## VBr3 (No. 12), spins alternating (001) planes
r2SCAN+D3(BJ) results
magnetic moment: 0.00 μB per atom

## Na2BeSnCl6 (R3)
r2SCAN+rVV10 results
energy above hull: 71 meV/atom
cohesive energy: 3.42 eV/atom
density: 2.53 g/cm³
formation energy with spin-orbit coupling: -1.672 eV/atom

## a-In0.82Mg0.18O1.41
r2SCAN with HSE06's shift results
remark: a learned potential made the glass
refractive index at 633 nm: 2.092

## scheelite-type YVO4 (No. 88), -2% biaxial strain in the (100) plane
PBEsol results
volume: 11.4 Å³ per atom
measured: unstrained YVO4 (I41/amd): volume 13.28 Å³/atom (diffraction)

## Mg2Ni3As (P63/mmc)
HSE06 results
density of states within about 0.4 eV of the Fermi level: 0.363 states/eV per atom

## AcTiAsO2 (No. 63), at 300 K
r2SCAN results
median free path (heat carriers): 16 nm
median speed (heat carriers): 2.6 km/s
median lifetime (heat carriers): 6.9 ps

## α-MoTe2, holes
r2SCAN + SOC results
remark: The undoped crystal's own electrons and holes change the coefficient by 10 μV/K or more up to 10¹⁹ per cm³ at 900 K, and the second set's often at heavier doping and lower temperature too. Those values, of which some even have their sign reversed, hang on the gap, and on giving electrons and holes the same relaxation time. r2SCAN usually makes a gap too narrow. HSE06 gives these bands a gap of 1.15 eV
Seebeck coefficient at 600 K (doping 1e+18 per cm³): 679 μV/K
Seebeck coefficient at 600 K (doping 1e+19 per cm³): 489 μV/K
Seebeck coefficient at 600 K (doping 1e+20 per cm³): 294 μV/K
Seebeck coefficient at 600 K (doping 1e+21 per cm³): 124 μV/K

## ScWMoO6 (No. 163)
r2SCAN+U results
vibrational free energy (50 K): 71 meV/atom
vibrational free energy (100 K): 70 meV/atom
vibrational free energy (200 K): 63 meV/atom
vibrational free energy (298 K): 49 meV/atom
vibrational free energy (600 K): -30 meV/atom
vibrational free energy (1000 K): -189 meV/atom

## CaLaGa3O7 (No. 4)
r2SCAN results
nearest neighbours (Ga–O): 1.80 Å
nearest neighbours (Ca–O): 2.35 Å
nearest neighbours (La–O): 2.41 Å

## Rb6PbF12 (No. 148)
HSE06 results
calculated gap of one spin: 5.49 eV

## Ta2NbIn (No. 123)
HSE12 results
calculated band gap: 0.00 eV

## SrCa3Zr4O12 (No. 146), neutral vacant O site (VO), O-rich
r2SCAN results
formation energy: 7.04 eV

## Rh2GeS5 (No. 2)
r2SCAN+rVV10 results
density: 5.03 g/cm³
energy above competing phases: 63 meV/atom
cohesive energy: 4.38 eV/atom
states at Fermi level: 0.05 per eV per atom

## C5H16ClN2O4PPd (P-1)
r2SCAN+rVV10 results
calculated band gap: 2.51 eV

## K2Co3V2O8(OH)2 (C2/m)
r2SCAN+U results
calculated least direct gap: 3.00 eV

## VMnRuGe (No. 216), Mössbauer hyperfine parameters of 99Ru
r2SCAN results
isomer shift against Ru metal (Ru): -0.28 mm/s
quadrupole coupling (Ru): 0.00 mm/s

## Bi2OS2 (P4/nmm), O vacancy
r2SCAN+rVV10 with HSE06 band edges results
remark: further charges may be stable
transition level above valence band (+2/+1): 1.28 eV
transition level below conduction band (+2/+1): 0.00 eV
transition level above valence band (+1/0): 1.28 eV
transition level below conduction band (+1/0): 0.00 eV

## CaNi4Ir2 (I4/mmm)
r2SCAN results
plasma frequency: 3.80 eV
rms Fermi velocity: 3.37 ×10⁵ m/s
resistivity times mean free path: 12.4 ×10⁻¹⁶ Ω m²
lowest plasma frequency: 2.99 eV
highest plasma frequency: 5.05 eV
resistivity times mean free path along best axis: 8.17 ×10⁻¹⁶ Ω m²

## half-Heusler DyNiSb, conduction-band electrons
r2SCAN + SOC results
remark: The undoped crystal's own electrons and holes change the coefficient by 10 μV/K or more up to 10¹⁹ per cm³ at 600 K and up to 10²⁰ at 900 K, and the second set's often at heavier doping and lower temperature too. Those values, of which some even have their sign reversed, hang on the gap, and on giving electrons and holes the same relaxation time. In the DFT code and without spin-orbit coupling, HSE06 gives these bands a gap of 0.45 eV
highest power factor over relaxation time (300 K): 23 ×10¹⁰ W/(m K² s)
highest power factor over relaxation time (600 K): 58 ×10¹⁰ W/(m K² s)
highest power factor over relaxation time (900 K): 97 ×10¹⁰ W/(m K² s)

## Li4SO (No. 123)
WC results
remark: doubtful: it includes the strain energy of another functional's geometry
energy of mixing from Li2S and Li2O in the Fm-3m structure: 124.3 meV/atom

## Y3Mg3AuAl2 (No. 189)
r2SCAN results
absorption of a small sphere in water (400 to 700 nm): 22 μm²/μm³
absorption of a small sphere in water (700 to 1350 nm): 5.1 μm²/μm³

## SrIrCuZn (No. 160)
r2SCAN+D3(BJ)-ATM results
formation energy: -0.23 eV per atom

## Si2BAs (I-42d), (101) surface, ending in half a plane of Si over As, from the bulk band edges
HSE06 results
surface electron affinity: 4.52 eV

## TaMnZn (No. 166)
r2SCAN results
mean Bader charge (Ta): 0.61 e
mean Bader charge (Mn): -0.20 e
mean Bader charge (Zn): -0.41 e

## RbTi2Cl8 (P-1)
r2SCAN+U+rVV10 results
magnetic moment: 0.09 μB per atom

## LaSn3 (110) (Pm-3m)/VP (10-10) (P63/mmc) interface
r2SCAN+rVV10 results
work of separation: 1.57 J/m²
shortest distance across: 2.69 Å
contact potential: -0.80 eV

## MgCdS2 (P3m1), temperature: 300
r2SCAN+rVV10 results
lattice thermal conductivity in its best direction at 300 K by the Boltzmann equation in r2SCAN: 10.81 W/(m K)
mean lattice thermal conductivity with one isotope of each element at 300 K by the Boltzmann equation in r2SCAN: 8.59 W/(m K)
share of the heat-carrying phonons' scattering that is by four-phonon collisions at 300 K by the Boltzmann equation in r2SCAN: 17.3 %
free path beyond which half of the heat is carried at 300 K by the Boltzmann equation in r2SCAN: 34.6 nm
lattice thermal conductivity along a at 300 K by the Boltzmann equation in r2SCAN: 10.81 W/(m K)
lattice thermal conductivity along b at 300 K by the Boltzmann equation in r2SCAN: 10.81 W/(m K)

## Al2Se2Te (No. 71)
HISS results
remark: doubtful
calculated band gap: 0.78 eV

## tetradymite (Bi2Te2S) (No. 166)
evGW0@r2SCAN results
calculated band gap: 0.72 eV
measured: band gap 0.22 eV (polycrystal, from the Seebeck coefficient against temperature)

## Cs3Ag2Cl2F5 (I4/mmm)
r2SCAN results
formation energy: -1.98 eV per atom

## TaPd2 (No. 139)
PBEsol results
density of states within about 0.2 eV of the Fermi level: 0.519 states/eV per atom
mean Fermi velocity: 3.996 10⁵ m/s

## Sc2BC2 (No. 139), -0.75% biaxial strain in the (001) plane
WC results
density of states within about 0.2 eV of the Fermi level: 0.363 states/eV per atom